DFT results

CH3LiO3 (Pna21) was studied in r2SCAN+rVV10, where its bulk modulus B0 equals 24 GPa.
tetragonal CoNb4Si (P4/mcc) was studied in PBEsol, where its formation enthalpy equals -0.39 eV atom⁻¹.
hexagonal Ga9Ir2La (P6/mmm) was studied in r2SCAN, where its formation enthalpy equals -0.42 eV atom⁻¹.
rhombohedral Pd2Ni7Y3 (R-3m) was studied in r2SCAN, where its density of states at the Fermi level equals 0.83 per eV per atom.
rhombohedral Al8Ga8ON15 (R3m) was studied in r2SCAN, where its theoretical largest gap near EF equals 2.575 eV and its theoretical gap between the highest occupied and lowest unoccupied levels equals 0.000 eV.
Within HSE06+D3(BJ), HfS3 (P21/m) (-4.5% uniaxial strain along [010]) is found to have a theoretical energy band gap of 1.40 eV. In the lab, unstrained HfS3 (P21/m) shows a band gap of 1.95 eV.
Within r2SCAN+rVV10, Rb3PrSm2Te6 (C2/m) (remark: 4f levels left out) is found to have a formation energy relative to the convex hull of 1 meV atom⁻¹ and a density of 5.27 g cm⁻³.
monoclinic PtIr2Rh6 (C2/m) was studied in r2SCAN, where its occupation n_4d per Rh atom equals 8.2, its normalized first moment of the occupied Rh 4d projected density of states about EF equals -3.16 eV, its occupation n_5d per Ir atom equals 7.8, its normalized first moment of the occupied Ir 5d projected density of states about EF equals -3.83 eV, its occupation n_5d per Pt atom equals 8.8 and its normalized first moment of the occupied Pt 5d projected density of states about EF equals -3.97 eV.
orthorhombic PdY2Si (Amm2) was studied in r2SCAN, where its Y 4d partial density of states at the Fermi level per eV per Y atom equals 0.46, its Pd 4d partial density of states at the Fermi level per eV per Pd atom equals 0.11 and its Si 3p partial density of states at the Fermi level per eV per Si atom equals 0.41.
tetragonal Zn4Zr5Sc (P4/mmm) was studied in r2SCAN, where its main component Vzz of the EFG tensor at Sc equals -0.09 ×10²¹ V/m², its η of the EFG at Sc equals 0.00, its magnitude of the Sc quadrupole coupling constant equals 0.462 MHz and its max. NQR freq. (Sc) equals 0.099 MHz.
The (20-1) surface plane of monoclinic NbMn2Se6 (C2/m) (2 Se termination above Se) was studied in r2SCAN+rVV10, where its outward shift δz of outer Se atoms with respect to mid-slab equals 0.02 Å.
Within r2SCAN+rVV10, triclinic TiAg2BaSe3S (P1) is found to have a bulk modulus B0 of 40 GPa.
Within r2SCAN, monoclinic CsB2F8 (C2/m) is found to have a formation enthalpy of -2.83 eV atom⁻¹.
Ti2V3Al2 (C2/m) was studied in r2SCAN, where its ρλ along the worst axis equals 44.7 ×10⁻¹⁶ Ω m².
Within DD-RSH-CAM, a Ga antisite on the S site (Ga_S) in orthorhombic GaYS3 (Ama2) (site 4b at 0.25 0.07 0.71) (remark: further charges may be stable) is found to have a (1+/3+) defect level above the top of the valence band of 1.81 eV, a (1+/3+) defect level below the bottom of the conduction band of 1.74 eV, a (1-/1+) defect level above the top of the valence band of 2.64 eV, a (1-/1+) defect level below the bottom of the conduction band of 0.91 eV, a (2-/1-) defect level above the top of the valence band of 3.19 eV and a (2-/1-) defect level below the bottom of the conduction band of 0.37 eV.
trigonal Ru3ZrHf2 (P-3m1) was studied in r2SCAN, where its bulk modulus B0 equals 204 GPa.
stannite Cu2ZnGeSe4 (I-42m) was studied in r2SCAN, where its Cu-projected mean phonon frequency equals 124 cm-1, its Zn-projected mean phonon frequency equals 137 cm-1, its Ge-projected mean phonon frequency equals 189 cm-1 and its Se-projected mean phonon frequency equals 160 cm-1.
Fd-3m YNi2(111) on P63/mmc MoS2(0001) was studied in r2SCAN+rVV10, where its shortest film–substrate distance equals 2.14 Å.
Within r2SCAN+rVV10 with HSE06 band edges, the hexagonal Zr(10-11)/zircon-type ZrSiO4(100) contact (remark: this method failed a lab check: a barrier's change between two metals on one substrate) is found to have an electron Schottky barrier of 1.31 eV and a hole Schottky barrier of 5.17 eV.
Within r2SCAN+rVV10, the (100) surface of SbAsTe3 (C2/m) is found to have a surface IP of 4.84 eV.
monoclinic InAgSc4 (C2/m) was studied in r2SCAN, where its V/N equals 22.4 A^3/atom.
BiBrTe/ZrS3 bilayer was studied in r2SCAN+rVV10, where its binding energy per unit area equals 13.8 meV/Å^2, its interlayer spacing equals 3.56 Å and its interface dipole equals 0.00517 eV.
Within SCAN, orthorhombic AlCuPtIr (Pmmm) (remark: doubtful: it includes the strain energy of another functional's geometry) is found to have a formation enthalpy of -0.63 eV atom⁻¹.
Within r2SCAN+rVV10, orthorhombic TlKCs2Sb2 (Ibam) is found to have an occupation n_6p per Tl atom of 1.9, an occupation n_5s per Sb atom of 1.7, a VBM-referenced center of mass of the occupied Sb 5s partial DOS of -8.01 eV, an occupation n_5p per Sb atom of 4.1 and a VBM-referenced center of mass of the occupied Sb 5p partial DOS of -0.98 eV.
Within HSE06, monoclinic Al3InN3P (Pm) is found to have a lowest ω_opt(Γ) (< 0 if imaginary) of 111.5 cm-1.
amorphous As25Ge7Sb6Te62 was studied in r2SCAN+rVV10 (remark: a learned potential made the glass; this method failed its lab check; its conductivities tend to be low), where its thermal conductivity at 600 K from Allen-Feldman theory equals 0.136 W/m·K.
An Al-for-Zn substitution (Al_Zn) in trigonal Zn2CaAs2 (P-3m1) (in the growth that favours it most) was studied in r2SCAN with HSE06 band edges, where its formation energy with the Fermi level at midgap equals 0.40 eV.
orthorhombic W3V5 (Cmmm) was studied in r2SCAN, where its electron-phonon coupling constant λ equals 0.725 and its electron mean free path λ (300 K) equals 4.330 nm.
MnGa2O4 (C2/m) was studied in r2SCAN+U, where its V/N equals 10.8 A^3/atom.
triclinic Nb2NiO6 (P-1) was studied in r2SCAN+U, where its Pugh's ductility index (B/G) equals 1.85, its longitudinal sound velocity vL equals 5.73 km s⁻¹, its transverse sound velocity equals 3.21 km s⁻¹, its average acoustic velocity equals 3.57 km s⁻¹, its Debye temperature equals 460 K and its κ_min equals 1.3 W/m·K.
An As-for-Si substitution (As_Si) in a-Hf18.18N18.18O45.45Si18.18 was studied in HSE06 (remark: this method failed its lab check in oxides; a learned potential made the glass), where its std. dev. of the +1/0 charge transition level (above VBM, over sites) equals 0.58 eV, its std. dev. of the 0/-1 charge transition level (above VBM, over sites) equals 0.32 eV and its std. dev. of the +1/-1 charge transition level (above VBM, over sites) equals 0.43 eV.
Within PBEsol+DMFT, monoclinic Al7Co (P2/m) (on the lattice of AgAl7) is found to have a maximum PM-phase persistent d-shell moment of 0.266 Bohr magnetons, a maximum instantaneous local moment of a d shell of 1.424 Bohr magnetons and a quasi-particle mass in units of the bare band mass of 1.204.